We ran MACE-MPA-0 (machine-learned potential) on tetragonal CrTa7 (#139) and found that its formation energy from the elements is 0.0 eV per atom. When monoclinic Eu2I5Rb (#14) is calculated with r2SCAN+rVV10, the formation energy from the elements is -1.8 eV per atom. We ran r2SCAN meta-GGA on Nb4MoSb4 (I4/m) and found that its elastic modulus c11 is 164 GPa, its elastic modulus c12 is 89.1 GPa, its elastic modulus c13 is 57.0 GPa, its elastic modulus c33 is 122 GPa, its elastic modulus c44 is 74.2 GPa and its elastic modulus c66 is 79.8 GPa. When rhombohedral gallium monotelluride (GaTe) (#166) is calculated with r2SCAN+rVV10, the valence-band hole effective mass within the ab plane is 0.80 mₑ and the c-axis hole mass mh,c is 0.11 mₑ. In experiments on GaTe (C2/m), the hole mass is 0.6 m_e (single crystal, density-of-states mass from a fit to Hall data). In experiments on GaTe (monoclinic, C2/m), the hole mass is 1.34 m_e. We ran DFT (PBEsol) on orthorhombic ordered Cd0.75Mg0.25Se0.25Te0.75 (#25) (remark: doubtful) and found that its average electronic part of the relative permittivity is 7.710, its average lattice thermal conductivity at 300 K is 3.947 W m⁻¹ K⁻¹, its direction-averaged lattice contribution to the thermal conductivity at 300 K with every element isotopically pure is 3.998 W m⁻¹ K⁻¹ and its n_avg (long-wavelength limit, mean over directions) is 2.777. When P61 In2Se3(10-10) on I-42d ZnGeAs2(110) is calculated with r2SCAN+rVV10, the ideal work of separation is 0.65 J m-2, the shortest interatomic distance across the interface is 2.42 Å and the interface dipole potential is 0.11 eV. When tetragonal ordered ZnSn0.5Si0.5As2 (#82) is calculated with r2SCAN meta-GGA, the average static dielectric constant is 14.1, the mean polar phonon frequency is 31 meV and the mean phonon energy is 23 meV. We ran r2SCAN meta-GGA on 3C-carborundum (#216) and found that its rate of change of band-gap energy with temperature at 300 K is -0.17 meV/K, its band gap ZPR is -182 meV, its ΔEg at 300 K relative to the static-lattice gap is -206 meV, its band gap shift ΔEg at 300 K relative to 0 K is -24 meV and its average electronic dielectric constant is 6.50. As measured, it has an electronic permittivity of 6.52 (3C). We ran HSE06 hybrid DFT on trigonal Cl6MgZn2 (#162) and found that its theoretical band gap Eg is 6.0 eV. When triclinic C8H8ClCuN2 (#2) is calculated with r2SCAN+rVV10, the linear pressure coefficient of Eg is -97.3 meV/GPa, the theoretical V(dE_g/dV) is 1.22 eV, the theoretical slope of the minimum direct gap vs. ln(V/V0) is 1.17 eV and the bulk modulus B is 12.6 GPa. We ran HSE06 + spin-orbit coupling on electrons in the conduction band of trigonal KNaO4S (#156) and found that its thermoelectric power at 900 K and a carrier density of 1e+18 cm⁻³ is -560 μV K⁻¹, its thermoelectric power at 900 K and a carrier density of 1e+19 cm⁻³ is -363 μV K⁻¹ and its thermoelectric power at 900 K and a carrier density of 1e+20 cm⁻³ is -177 μV K⁻¹. When rhombohedral CaCuGaNi (#160) is calculated with r2SCAN meta-GGA, the bulk resistivity times mean free path along the axis where the product is largest is 27.8 ×10⁻¹⁶ Ω m². We ran r2SCAN meta-GGA on rhombohedral Cu3Ir3S8 (#166) and found that its intensity reflection coefficient at 450 nm is 33 %, its intensity reflection coefficient at 550 nm is 32 %, its intensity reflection coefficient at 633 nm is 31 % and its intensity reflection coefficient at 650 nm is 30 %. We ran HSE06 + spin-orbit coupling on free holes in triclinic Al3Na7O8 (#2) (remark: The holes are so heavy that they may hop rather than move in bands, which the calculation assumes) and found that its thermoelectric power at 600 K and a carrier density of 1e+18 cm⁻³ is 792 μV K⁻¹, its thermoelectric power at 600 K and a carrier density of 1e+19 cm⁻³ is 594 μV K⁻¹, its thermoelectric power at 600 K and a carrier density of 1e+20 cm⁻³ is 395 μV K⁻¹ and its thermoelectric power at 600 K and a carrier density of 1e+21 cm⁻³ is 194 μV K⁻¹. We ran r2SCAN meta-GGA on amorphous Si95B5 oxynitride with 35% N (remark: a learned potential made the glass) and found that its static dielectric constant ε0 is 5.46. We ran r2SCAN meta-GGA on trigonal BaO6RuSn (#163) and found that its mean atoms-in-molecules (AIM) charge on Ba is 1.71 e, its mean atoms-in-molecules (AIM) charge on Sn is 2.54 e, its mean atoms-in-molecules (AIM) charge on Ru is 2.26 e and its mean atoms-in-molecules (AIM) charge on O is -1.08 e. When rhombohedral HgNa4P2 (#166) is calculated with r2SCAN+rVV10, the average frequency weighted by the Na partial VDOS is 150 1/cm, the average frequency weighted by the Hg partial VDOS is 69 1/cm and the average frequency weighted by the P partial VDOS is 218 1/cm. When tetragonal InPt5Si (#123) is calculated with PBEsol + spin-orbit coupling, the ħΩ_p is 3.8 eV, the root-mean-square Fermi velocity is 0.42 ×10⁶ m/s, the total DOS at the Fermi level (both spins) is 0.51 per eV per atom, the electron–phonon coupling constant λ is 0.30, the transport e-ph coupling strength (λtr) is 0.31 and the phonon energy at 50% of the integrated transport EPC strength λtr is 11 meV. We ran r2SCAN+rVV10 on Cs2ReO2S2 (C2/c) and found that its Vzz at the S nucleus is 8.46 ×10²¹ V/m², its (Vxx − Vyy)/Vzz at the S site is 0.61, its S NQCC (absolute value) is 14.2 MHz and its highest NQR transition frequency for S is 7.53 MHz. We ran r2SCAN+rVV10 on triclinic C4H13NO6P2Zn (#2) and found that its upper limit of the phonon spectrum is 3382 1/cm, its highest LO phonon frequency at Γ is 3382 1/cm, its average phonon frequency ⟨ω⟩ is 1112 1/cm, its Debye temperature from the mean phonon frequency is 2133 K, its widest gap in the phonon density of states is 1234 1/cm and its energy of zero-point lattice vibrations is 206.8 meV per atom. We ran r2SCAN+rVV10 on monoclinic AcK2Se4U (#10) and found that its number of 3p electrons per potassium atom in filled states is 6.0, its normalized first moment of the occupied K 3p projected density of states about the VBM is -15.03 eV, its number of 6d electrons per actinium atom in filled states is 1.8, its number of 5f electrons per actinium atom in filled states is 0.4, its normalized first moment of the occupied Ac 5f projected density of states about the VBM is -3.10 eV and its number of 6d electrons per uranium atom in filled states is 1.9. We ran r2SCAN+rVV10 on trigonal AsBaGa (#156) and found that its distance to the convex hull is 121 meV per atom, its cohesive energy is 3.66 eV per atom and its crystal density is 5.54 g/cm³. We ran r2SCAN + spin-orbit coupling on free holes in hexagonal Ba3O9SrTa2 (#194) and found that its thermoelectric power at 900 K and a carrier density of 1e+18 cm⁻³ is 782 μV K⁻¹, its thermoelectric power at 900 K and a carrier density of 1e+19 cm⁻³ is 584 μV K⁻¹, its thermoelectric power at 900 K and a carrier density of 1e+20 cm⁻³ is 386 μV K⁻¹ and its thermoelectric power at 900 K and a carrier density of 1e+21 cm⁻³ is 197 μV K⁻¹. When beta-cesium lead iodide dibromide is calculated with r2SCAN+rVV10, the average electron effective mass is 0.21 mₑ.